* LiEuPSe4 (#40): r²SCAN+rVV10 pressure coefficient of the band gap dE_g/dP -18.6 meV/GPa, calculated V(dE_g/dV) 0.54 eV, calculated dE_g^dir/d ln V 0.51 eV, log-log slope of magnetic moment versus volume 0.02, bulk modulus of elasticity 28.9 GPa
* BaZnCm2S5 (I4/mcm): r²SCAN shifted to the HSE06 gap zero-frequency electronic refractive index 2.58, ion-clamped dielectric constant 6.64, real refractive index (589 nm) 2.76, optical anisotropy Δn in the long-wavelength limit 0.039, double refraction for 589 nm light 0.069, optical absorption edge at 1 μm⁻¹ (direct transitions only) 2.70 eV
* YPt7Sb2P2 (#139): r2SCAN product of resistivity and electron mean free path along the least favourable axis 29.7 ×10⁻¹⁶ Ω m²
* Zr2RuRh (#123): r2SCAN avg. Im ε_inter for λ from 800 to 2500 nm 32
* YNbO4 (#13): PET-OMAD-S (machine-learned potential) elastic Debye temperature θ_D 500.1 K
* B19 TiAu, (100)-plane biaxial strain: -3%, cell clamped out of plane: r2SCAN near-Fermi-level density of states (DOS, window half-width ≈ 0.2 eV) 0.694 states/eV per atom, average band velocity magnitude at E_F 3.759 10⁵ m/s, spin polarization ratio near the Fermi energy 24.72 %, largest local magnetic moment (spin contribution) 0.920 μB, strain-induced change in total energy 35.92 meV/atom, direction-averaged in-plane stress σ_ip (positive for tension) -12.45 GPa [expt.: unstrained TiAu (orthorhombic Pmma): ordered moment 0.15 μB (for Ti, neutron diffraction)]
* RbH2PO2 (#62): r2SCAN bulk/shear modulus ratio 2.74, longitudinal sound velocity 2.98 km s⁻¹, sound velocity v_T (shear mode) 1.48 km s⁻¹, average sound speed v_avg 1.66 km s⁻¹, T_Debye 196 K, minimal lattice thermal conductivity (k_min) 0.52 W/(m·K)
* Sr2SnTe2S2 (#11): r²SCAN and r²SCAN+rVV10 (remark: has imaginary modes) ion-clamped dielectric constant 6.93, index of refraction (n) 2.63, double refraction 0.517, normal-incidence reflectance below the band gap 0.202, α_el 33.5 Å³ per formula unit, frequency of the highest polar LO mode 361 1/cm
* AgBeF3 (#15): r2SCAN average atomic basin volume of silver from Bader analysis 18.1 Å³, average atomic basin volume of beryllium from Bader analysis 1.3 Å³, average atomic basin volume of fluorine from Bader analysis 14.0 Å³
* C18H20Au2N8 (P-1): r²SCAN+rVV10 elastic tensor component C11 23.5 GPa, elastic tensor component C12 11.9 GPa, elastic tensor component C13 15.4 GPa, elastic tensor component C22 20.8 GPa, elastic tensor component C23 17.7 GPa, elastic tensor component C33 34.8 GPa
* La3Mg4Sb5O21 (#1): r²SCAN+U net magnetic moment μ 0.0 μB/atom
* MoRh6Zn5 (#65): r2SCAN unscreened intraband plasma energy 3.29 eV, unscreened plasma energy (minimum over polarisation directions) 2.84 eV, lowest plasmon energy 14.09 eV, solar absorptance at zero transmittance 40 %, fraction of daylight transmitted by a 10-nm-thick film 14 %, spectral extent of optical hyperbolicity 0.00 eV